Compound	Space group	Case	Functional	Result	experiment
Sn2OF2	C2/m	-	hybrid DFT (HSE06)	calculated min. direct gap 3.43 eV	-
NbMoB2	Amm2	-	DFT (r2SCAN)	ΔHf -0.69 eV atom⁻¹	-
Tl2CdSe2	Pmc21	-	r2SCAN+rVV10	mean atomic volume 29.2 Å³/atom	-
PbCu2HgS4	I-42m	-	hybrid DFT (HSE06)	ΔHf -0.28 eV atom⁻¹	-
hcp Mg	P63/mmc	-	PW91	mean atomic volume 22.9 Å³/atom	volume 23.24 Å³/atom (diffraction)
A15 trivanadium silicide	-	external pressure of 3 GPa	DFT (r2SCAN)	calculated bandgap 0.00 eV	V3Si (Pm-3n) at ambient pressure: band gap 0 eV (a metal, no gap)
Tl2CoPdCl6	P4/mmm	element: Pd	PBEsol+U+V (U and V by linear response)	highest PBEsol+U+V on-site magnetic moment 2.64 μB	-
LiAu4	I4/m	-	DFT (r2SCAN)	ρ 15.76 g/cm3; E_hull (compound itself excluded from the hull) 17 meV/atom; cohesive energy per atom 3.33 eV atom⁻¹; D(EF) 0.24 per eV per atom	-
Sc3Zr2N3O4	Immm	-	DFT-LDA	calculated bandgap 0.20 eV	-
sodium tetrafluorobromate(III)	I4/mcm	-	r2SCAN+rVV10	mean atomic volume 13.8 Å³/atom	-
MgZnAl4O8	P1	-	DFT (PBE)	lattice parameter a 3.094 Å; b-axis lattice constant 5.344 Å; c-axis lattice parameter 8.695 Å	-
Zn2(BO3)Br	R-3c	-	hybrid DFT (HSE06)	calculated bandgap 4.77 eV	-